With DFT-r2SCAN, we obtain for RuRh8 in #139 a ρλ product along the least favorable axis of 6.19 ×10⁻¹⁶ Ω m².
Calculations on NiFe2Cl8 in C2/m with r2SCAN+U+rVV10 yield a calculated smallest valence-to-conduction band separation at the same k-point of 2.53 eV.
With DFT-r2SCAN, we obtain for CdThF6 in Fm-3m a number of electrons in occupied 2p states per F atom of 5.5 and a centre of gravity of the occupied F 2p states with respect to the top of the valence band of -1.55 eV.
Calculations on Hf2PdCu3 in P4mm with DFT-r2SCAN yield a Fermi-level density of states of 0.33 per eV per atom.
Calculations on RbGdF4 in P4/mmm with DFT-HSE06 yield a calculated E_g of 8.18 eV.
Calculations on MgGeN2 in R3m (+1% uniaxial strain along [0001]) with DFT-r2SCAN yield a mean lateral strain ε_lat of -0.152 %.
Calculations on PoO(SeO3) in #46 with r2SCAN shifted to the HSE06 gap with spin–orbit coupling yield a n_a(589 nm) of 2.42, a refractive index along the b axis at 589 nm of 2.23 and a n_c(589 nm) of 2.23.
With r2SCAN+rVV10 with HSE06 band edges, we obtain for a Si_Ga center in InGaAlSb3 in #44 (in the growth that favours it most) a defect formation enthalpy with the Fermi energy at midgap of 0.84 eV.
With r2SCAN with HSE06 band edges, we obtain for Mg vacancy in Mg2C3 in Pnnm (in the growth that favours it most) an energy of formation for net charge -2 with the electron chemical potential at the VBM of 5.53 eV.
Calculations on La2ZnP4 in #115 with DFT-r2SCAN yield an absorptive part of the interband relative permittivity at 0.5 eV of 9.9, an absorptive part of the interband relative permittivity at 0.75 eV of 17, an absorptive part of the interband relative permittivity at 1 eV of 8.6, an absorptive part of the interband relative permittivity at 1.25 eV of 8.9, an absorptive part of the interband relative permittivity at 1.5 eV of 5.9 and an absorptive part of the interband relative permittivity at 2 eV of 6.1.
With an optimally tuned hybrid, we obtain for Mg2PN3 in Cmc21 a calculated E_g of 5.96 eV. Measurements on it find a band gap of 5.0 eV (powder, diffuse reflectance).
With DFT-r2SCAN, we obtain for amorphous S8Sb23Se54Si15 (remark: a learned potential made the glass) a zero-frequency dielectric constant of 11.819.
With r2SCAN shifted to the HSE06 gap, we obtain for TbDy2YN4 in P2/m a refractive index in the long-wavelength limit of 3.08, a high-frequency dielectric constant of 9.48, a RI at 589 nm of 2.91, a double refraction at long wavelengths of 0.003, a birefringence Δn at 589 nm of 0.000 and a threshold energy for direct absorption of 1 per micrometer of 1.19 eV.
Calculations on Ta5Zn in #123 with DFT-r2SCAN yield a spectral extent of optical hyperbolicity of 0.00 eV and a mean imaginary part of the interband dielectric function from 800 to 2500 nm of 44.
Calculations on rhombohedral CoZrF6 in #148 with r2SCAN+U yield a conduction-band effective mass parallel to the ab plane of 42 m0 and an electron effective mass along [001] of 25 m0.
With r2SCAN+rVV10, we obtain for K3Tl2AgCl6 in #12 a VB1–VB2 splitting of 0.08 eV.
Calculations on AlSF in #38 with rev-vdW-DF2 yield a formation energy from the elements of -1.88 eV atom⁻¹.
With DFT-HSE06, we obtain for CaBeSi2P4 in #7 a formation energy from the elements of -0.45 eV atom⁻¹.
With evGW0@r2SCAN, we obtain for Al2BP2As in P3m1 (-1.5% biaxial strain in the (10-10) plane, other dimensions held) a calculated E_g of 1.82 eV.
Calculations on Ba5In in P4/mmm (-1.2% biaxial strain in the (100) plane) with DFT-PBEsol yield a lowest optical phonon frequency at Γ (imaginary shown as negative) of 24.49 cm-1.
Calculations on holes in BiCdO2Cl in P21/m with HSE06 with spin–orbit coupling yield a max. power factor/τ (T = 300 K) of 8.4 ×10¹⁰ W/(m K² s), a max. power factor/τ (T = 600 K) of 16 ×10¹⁰ W/(m K² s) and a max. power factor/τ (T = 900 K) of 24 ×10¹⁰ W/(m K² s).
Calculations on ScMgPt in #62 with DFT-r2SCAN yield a cell volume per atom of 18.9 Å3/atom.
With RPBE, we obtain for MgFe2O4 in Imma a magnetic moment per atom of 0.00 μ_B/atom. As measured, MgFe2O4 (spinel, Fd-3m) has a saturation moment per atom of 0.157 μB.
With DFT-HSE06, we obtain for a Pb_Bi center in orthorhombic Bi2WO6 in #29 (site 4a at 0.02 0.08 0) a (1+/1−) thermodynamic transition level above the valence band edge of 1.12 eV and a (1+/1−) thermodynamic transition level below the conduction band edge of 2.24 eV.